Computed values

(110)-oriented Au1 Ca2 Mg1 surface (space group P4/mmm), 7.6 Å thin film
functional: r2SCAN
mean nearest-neighbor separation: 3.109 Å
film thickness t from the outermost nuclear positions: 5.139 Å
shortest nearest-neighbor distance: 2.956 Å

Cu2HgGeSeS3 (space group Cm), holes
functional: r²SCAN + SOC
remark: The undoped crystal's own electrons and holes change the coefficient by 10 μV/K or more up to 10¹⁸ per cm³ at 300 K, up to 10¹⁹ at 600 K and up to 10²⁰ at 900 K, and the second set's often at heavier doping and lower temperature too. Those values, of which some even have their sign reversed, hang on the gap, and on giving electrons and holes the same relaxation time. r2SCAN usually makes a gap too narrow. HSE06 gives these bands a gap of 0.95 eV
Seebeck coefficient S at T = 600 K and doping concentration 1e+18 cm⁻³: -94 μV/K
Seebeck coefficient S at T = 600 K and doping concentration 1e+19 cm⁻³: 278 μV/K
Seebeck coefficient S at T = 600 K and doping concentration 1e+20 cm⁻³: 294 μV/K
Seebeck coefficient S at T = 600 K and doping concentration 1e+21 cm⁻³: 132 μV/K

Au1 Cu2 Ga2 (space group C2/m)
functional: r2SCAN
interband ε_2 at 0.5 eV: 107
interband ε_2 at 0.75 eV: 67
interband ε_2 at 1 eV: 45
interband ε_2 at 1.25 eV: 31
interband ε_2 at 1.5 eV: 23
interband ε_2 at 2 eV: 18

B2 Ba3 S6 (space group C2/c)
functional: r²SCAN+rVV10
rms vibrational amplitude of barium along a single axis at T = 298 K: 0.108 Å
rms vibrational amplitude of boron along a single axis at T = 298 K: 0.106 Å
rms vibrational amplitude of sulfur along a single axis at T = 298 K: 0.113 Å

CsInPuSe3 (space group P21/m)
functional: r²SCAN+rVV10
Pu 5f PDOS per atom integrated over occupied states: 5.2
centre of gravity of the occupied Pu 5f states with respect to the Fermi energy: -1.20 eV
Se 4p PDOS per atom integrated over occupied states: 4.6
centre of gravity of the occupied Se 4p states with respect to the Fermi energy: -2.57 eV

cubic yttrium sesquioxide, N substituting for O neighboring Ca substituting for Y
functional: HSE06
pair binding energy (Fermi level in the middle of the gap, positive = bound): -0.36 eV
pair binding energy (Fermi level at the conduction band minimum, positive = bound): -0.58 eV
pair binding energy (neutral defects, positive = bound): 1.33 eV

Ag1 Al3 Cu3 (space group I4mm)
functional: PBEsol
ΔH_f: -0.1 eV per atom

ordered Mg₀.₇₅Hg₀.₂₅S (space group Pmn2₁), Mg interstitial
functional: r²SCAN with HSE06 band edges
remark: further charges may be stable
ZPL energy for hole capture by the 0 charge state: 1.80 eV
Franck-Condon shift d_FC for capture of a hole by a center of charge 0: 1.07 eV
average vibrational quantum for hole capture by a center of charge 0: 24 meV
lower bound on the Huang–Rhys factor S for hole capture in charge state 0: 45.4
crossing-point barrier for nonradiative multiphonon hole capture by the center in charge state 0: 0.13 eV
E_em (radiative h⁺ capture, initial charge 0): 0.74 eV

Ba1 F2 O5 Te1 W1 (space group P2₁/c), CB electrons
functional: HSE06 + SOC
Seebeck coefficient S at T = 600 K and doping concentration 1e+18 cm⁻³: -731 μV/K
Seebeck coefficient S at T = 600 K and doping concentration 1e+19 cm⁻³: -532 μV/K
Seebeck coefficient S at T = 600 K and doping concentration 1e+20 cm⁻³: -334 μV/K
Seebeck coefficient S at T = 600 K and doping concentration 1e+21 cm⁻³: -137 μV/K

m-hafnium(IV) oxide, O vacancy defect neighboring an O vacancy defect
functional: r2SCAN
pair binding energy ((Vac_O-Vac_O)⁺⁴ formed from Vac_O⁺² + Vac_O⁺², positive = bound): -0.84 eV
pair binding energy ((Vac_O-Vac_O)⁺³ formed from Vac_O⁺¹ + Vac_O⁺², positive = bound): -0.38 eV
pair binding energy ((Vac_O-Vac_O)⁺² formed from Vac_O⁺¹ + Vac_O⁺¹, positive = bound): -0.28 eV
pair binding energy ((Vac_O-Vac_O)⁺¹ formed from Vac_O⁰ + Vac_O⁺¹, positive = bound): 0.18 eV
pair binding energy ((Vac_O-Vac_O)⁰ formed from Vac_O⁰ + Vac_O⁰, positive = bound): 0.07 eV
pair binding energy ((Vac_O-Vac_O)⁻¹ formed from Vac_O⁻¹ + Vac_O⁰, positive = bound): 0.47 eV

film of α2-Ti₃Al (202̄1) on tetragonal Hf₅Te₄ (100)
functional: r²SCAN+rVV10
work per unit area to separate the interface into two free surfaces: 1.79 J m⁻²
shortest film–substrate distance: 2.61 Å
contact potential difference: 0.808 eV

C₁₂H₉ClN₄Pt (space group C2/c)
functional: r²SCAN+rVV10
E(VB) − E(VB−1): 0.00 eV

potassium hexabromohafnate (K₂HfBr₆) (space group Fm3̄m)
functional: r²SCAN+rVV10
DOS effective mass m_d* of the conduction band: 6.2 m₀
effective conduction band density of states (300 K): 3.9e+20 cm⁻³
energy separation to the next conduction band: 0.00 eV
hole effective mass: 1.4 m₀
m_h* (DOS): 5.8 m₀
hole effective density of states (Nv) at room temperature: 3.5e+20 cm⁻³

ilmenite CdTiO3 (space group R-3)
functional: HSE06
calculated smallest direct gap: 4.76 eV
calculated E_g (with SOC): 4.66 eV
experimental value: CdTiO3 (R-3): band gap = 4.0 eV (film, 151.04 nm, UV-Vis transmission)

B19 MoIr (space group Pmma), +1% biaxial strain in the (001) plane
functional: r2SCAN
remark: without LO-TO splitting
top zone-centre optical mode: 219 cm^-1

C₁₃H₁₉BO₃ (space group P1̄)
functional: r²SCAN+rVV10
EFG V_zz (B): 2.82 ×10²¹ V/m²
η_Q(B): 0.56
magnitude of the B quadrupole coupling constant: 2.76 MHz
highest B NQR frequency: 1.45 MHz